DFT results

V4CrRu (Cmmm) by DFT-r2SCAN -> E above hull 18 meV per atom, E_coh per atom 4.98 eV/atom, density of states at the Fermi level 0.44 per eV per atom, γ_band 6.30 mJ/(mol K²), ρ 7.68 g/cc
Zr2TaCo2 (Immm) by DFT-r2SCAN -> E above hull 105 meV per atom, E_coh per atom 5.91 eV/atom, density of states at the Fermi level 0.83 per eV per atom, γ_band 9.80 mJ/(mol K²), ρ 9.49 g/cc, heat of formation with spin-orbit effects included -0.159 eV/atom
Au3In2Ga (C2/c) by DFT-r2SCAN -> E above hull 60 meV per atom, E_coh per atom 3.18 eV/atom, density of states at the Fermi level 0.39 per eV per atom, γ_band 5.46 mJ/(mol K²), ρ 11.72 g/cc, heat of formation with spin-orbit effects included -0.199 eV/atom
Rh7Sn3 (C2/m) by DFT-r2SCAN -> E above hull 30 meV per atom, E_coh per atom 5.10 eV/atom, density of states at the Fermi level 0.57 per eV per atom, γ_band 13.4 mJ/(mol K²), ρ 11.57 g/cc, heat of formation with spin-orbit effects included -0.306 eV/atom
Ba3Sr3Ca (P63/m) by DFT-r2SCAN -> E above hull 0.0 meV per atom, E_coh per atom 1.98 eV/atom, density of states at the Fermi level 0.36 per eV per atom, γ_band 6.02 mJ/(mol K²), ρ 2.91 g/cc
PdAu3Sn6 (P3m1) by DFT-r2SCAN -> E above hull 25 meV per atom, E_coh per atom 3.56 eV/atom, density of states at the Fermi level 0.37 per eV per atom, γ_band 8.8 mJ/(mol K²), ρ 9.91 g/cc, heat of formation with spin-orbit effects included -0.171 eV/atom
SrBi3 (C2/m) by r2SCAN+rVV10 -> E above hull 39 meV per atom, E_coh per atom 2.90 eV/atom, density of states at the Fermi level 0.24 per eV per atom, γ_band 2.24 mJ/(mol K²), ρ 8.57 g/cc, heat of formation with spin-orbit effects included -0.504 eV/atom; vs experimental value: SrBi3 (Pm-3m): Sommerfeld coefficient 10.24 mJ/(mol K²) (from the heat capacity, on a single crystal)
Hf2Ti2Nb3 (R-3m) by DFT-r2SCAN -> E above hull 83 meV per atom, E_coh per atom 5.84 eV/atom, density of states at the Fermi level 1.25 per eV per atom, γ_band 20.65 mJ/(mol K²), ρ 9.09 g/cc, heat of formation with spin-orbit effects included 0.070 eV/atom